{"compound": "Nb6AlTe (niobium aluminum telluride)", "space_group": "Pm-3, no. 200", "method": "r2SCAN", "Eliashberg coupling constant λ": 1.51, "relative contribution of the three lowest phonon branches to λ [%]": 16, "SC transition temperature (Tc) [K]": 24, "anisotropic superconducting transition temperature [K]": 26, "Tc^McMillan [K]": 22, "superconducting transition temperature from the Allen–Dynes formula [K]": 25}
{"compound": "ScPdSi (scandium palladium silicide)", "space_group": "Pnma, no. 62", "method": "r2SCAN", "Eliashberg coupling constant λ": 0.62, "relative contribution of the three lowest phonon branches to λ [%]": 29, "SC transition temperature (Tc) [K]": 2.6, "anisotropic superconducting transition temperature [K]": 2.8, "Tc^McMillan [K]": 2.9, "superconducting transition temperature from the Allen–Dynes formula [K]": 3.0, "experimental value": "superconducting temperature 1.7 K (by resistivity and heat capacity, on a polycrystal)"}
{"compound": "intermetallic SrGa4", "space_group": "I4/mmm, no. 139", "method": "r2SCAN", "Eliashberg coupling constant λ": 0.34, "relative contribution of the three lowest phonon branches to λ [%]": 38, "SC transition temperature (Tc) [K]": 0.00, "anisotropic superconducting transition temperature [K]": 0.00, "electronic heat capacity coefficient renormalised by electron-phonon coupling [mJ/(K² mol of formula units)]": 2.7, "total DOS at the Fermi level (both spins) [per eV per atom]": 0.17}
{"compound": "Ca2Zn6Ge3 (calcium zinc germanide)", "space_group": "P-62m, no. 189", "method": "r2SCAN", "Eliashberg coupling constant λ": 0.44, "relative contribution of the three lowest phonon branches to λ [%]": 28, "SC transition temperature (Tc) [K]": 0.42, "anisotropic superconducting transition temperature [K]": 0.43, "Tc^McMillan [K]": 0.49, "superconducting transition temperature from the Allen–Dynes formula [K]": 0.49}